Simulation summary

BaP2O6 (space group P21/c), at 300 K
functional: r²SCAN
cubic forces at classical thermal displacements percent of harmonic: 13

NbMo2Si6 (space group C222)
functional: GGA-PBEsol
elastic Debye temperature: 702.1 K

L21 AlFeCo2, platinum on the cobalt site, 1/16 substitution
functional: DFT-LDA
remark: doubtful
density of states within about 0.4 eV of the Fermi level: 0.713 states/eV per atom
spin polarisation near the Fermi level: -41.87 %

C3H6N8 (space group P-1, #2), at 2 gigapascals
functional: DFT-LDA
volume: 7.2 Å³ per atom
expt.: C3H6N8 (P-1) at ambient pressure: volume = 8.57 Å³/atom (150 K, diffraction)

MnLa6Ge2S14 (space group P3, #143), calculated at 600 K
functional: r²SCAN
median free path (heat carriers): 30 nm
median speed (heat carriers): 2.5 km/s
median lifetime (heat carriers): 7.2 ps

AlPoAt (space group P21/c, #14)
functional: r2SCAN+rVV10
energy of formation: -0.40 eV per atom

CdNiSnO4 (space group Imma)
functional: r2SCAN+U
net moment: 0.00 μB per atom

K2AsH (space group Cmcm)
functional: r2SCAN+rVV10
highest phonon frequency: 2019 cm-1
highest longitudinal phonon frequency at gamma: 2019 cm-1
mean phonon frequency: 306 cm-1
Debye temperature of the mean phonon frequency: 587 K
widest phonon gap: 1581 cm-1
zero point energy: 56.9 meV/atom

PdLi2H4 (space group I4/mmm, #139)
functional: r2SCAN shifted to the HSE06 gap
calculated onset above band gap: 0.99 eV
onset of direct absorption at 10 per μm: 3.85 eV
direct absorption at 589 nm: 0.00 per μm
efficiency of an ideal solar cell 0.5 μm thick by direct absorption: 1.2 %

Ag3NSeO3 (space group R3c), (10-14) surface
functional: r²SCAN
remark: may be polar
surface energy: 0.61 J/m²

InHg2CuS4 (space group I-42m, #121)
functional: r²SCAN
bulk modulus: 65 GPa

SnMo3S4Se4 (space group P3m1, #156), phosphorus on the sulfur site (site 2 of 4), 1/12 substitution
functional: HSE
density of states within about 0.4 eV of the Fermi level: 0.136 states/eV per atom

CaSrO2 (space group R-3m, #166), (21-34) surface plane, terminated by CaSrO2 over CaSrO2, from the bulk band edges
functional: r²SCAN
surface electron affinity: 0.21 eV

Mg5Pd4Al (space group P4/mmm)
functional: r²SCAN
field gradient Vzz (Al): -0.04 ×10²¹ V/m²
field gradient's asymmetry (Al): 0.00
quadrupole coupling size (Al): 0.150 MHz
highest NQR line (Al): 0.045 MHz

CoMn5P6O24 (space group P1, #1)
functional: r2SCAN+U
bulk over shear modulus: 3.02
longitudinal sound speed: 7.55 km/s
transverse sound speed: 3.62 km/s
mean sound speed: 4.07 km/s
Debye temperature: 530 K
minimum lattice thermal conductivity: 1.6 W/(m K)

β-diantimony tetroxide (space group C2/c, #15)
functional: r2SCAN + spin-orbit coupling
valence spin splitting: 0.00 meV
valence spin splitting coefficient α: 0.00 eV Å
conduction spin splitting: 0.00 meV
conduction spin splitting coefficient α: 0.00 eV Å

Zn4Au3La2Ge (space group P-4m2, #115)
functional: r²SCAN
states at Fermi level with spin-orbit coupling: 0.60 per eV per atom

MgCr2O10P2 (space group P1, #1)
functional: r2SCAN+U
magnetisation: 0.28 T

TiRuAl2 (space group F-43m), at 4 GPa
functional: r²SCAN
lowest optical phonon at the zone centre (negative if imaginary): 205.5 cm⁻¹
mean lattice thermal conductivity at 300 K: 17.69 W/(m K)
mean lattice thermal conductivity at 300 K with a single isotope of each element: 18.35 W/(m K)

Ni4PtFe3 (space group Cmmm, #65)
functional: GGA-PBEsol
Poisson's ratio (Hill average): 0.310
longitudinal speed of sound in a polycrystal: 5.699 km/s
transverse speed of sound in a polycrystal: 2.987 km/s
elastic Debye temperature: 441.9 K

Al2In3Hf3 (space group P-62m, #189)
functional: r²SCAN
field gradient Vzz (Hf): -31.2 ×10²¹ V/m²
field gradient's asymmetry (Hf): 0.24
quadrupole coupling size (Hf): 2545 MHz
highest NQR line (Hf): 542 MHz
field gradient Vzz (In): -7.73 ×10²¹ V/m²
field gradient's asymmetry (In): 0.43

Sb8Se9S3 (space group P-1)
functional: r2SCAN + spin-orbit coupling
remark: The undoped crystal's own electrons and holes change the coefficient by 10 μV/K or more up to 10¹⁸ per cm³ at 900 K, and the second set's often at heavier doping and lower temperature too. Those values hang on the gap, and on giving electrons and holes the same relaxation time. r2SCAN usually makes a gap too narrow. In the DFT code and without spin-orbit coupling, HSE06 gives these bands a gap of 1.48 eV
undoped Seebeck coefficient (best conducting, 600 K): -765 μV/K
undoped Seebeck coefficient (best conducting, 900 K): -532 μV/K
undoped Seebeck coefficient (second, 600 K): 38 μV/K
undoped Seebeck coefficient (second, 900 K): -50 μV/K
undoped Seebeck coefficient (third, 600 K): 126 μV/K
undoped Seebeck coefficient (third, 900 K): -39 μV/K

La2AgAu3Si4 (space group P-4m2)
functional: r²SCAN
states at the Fermi level per eV per atom of its element (La 5d): 0.40
states at the Fermi level per eV per atom of its element (La 4f): 0.083
states at the Fermi level per eV per atom of its element (Ag 4d): 0.074
states at the Fermi level per eV per atom of its element (Au 5d): 0.092
states at the Fermi level per eV per atom of its element (Si 3p): 0.27

Mo5WV2Ta (space group Cmc21, #36)
functional: r²SCAN
states at Fermi level with spin-orbit coupling: 0.50 per eV per atom

CuNi2Ti (space group Pmmn, #59), (100) surface plane, spin-restricted
functional: r2SCAN+rVV10
surface energy: 2.39 J/m²

RbK3Cd2Pb2 (space group Pm)
functional: r²SCAN
distance to the next valence band: 0.40 eV

Al5Si (space group Cmmm)
functional: r²SCAN
states at the Fermi level: 0.36 per eV per atom

Pb6Ir7Y4 (space group Im-3m, #229)
functional: PET-OMAD-S (machine-learned potential)
bulk modulus: 133 GPa

γ-zinc orthophosphate (space group P21/c, #14)
functional: r²SCAN
density: 4.02 g/cm³
energy above competing phases: -17 meV/atom
cohesive energy: 4.71 eV/atom
expt.: Zn3(PO4)2 (monoclinic, C2/c): density = 3.83 g/cm³

ZnBa2O3 (space group C2/c, #15), interstitial iron
functional: r2SCAN, against HSE06's band edges
defect's donor level, below the conduction-band bottom: 1.35 eV
defect's deepest level, from the nearer band edge: 2.17 eV

Al4SbAs3 (space group P-43m), (210) surface, ending in half a plane of SbAs over Al, from the bulk band edges
functional: HSE
surface electron affinity: 4.48 eV

InMoHf2 (space group P4/mmm, #123), at 2 gigapascals
functional: r²SCAN
lowest optical phonon at the zone centre (negative if imaginary): 93.61 cm⁻¹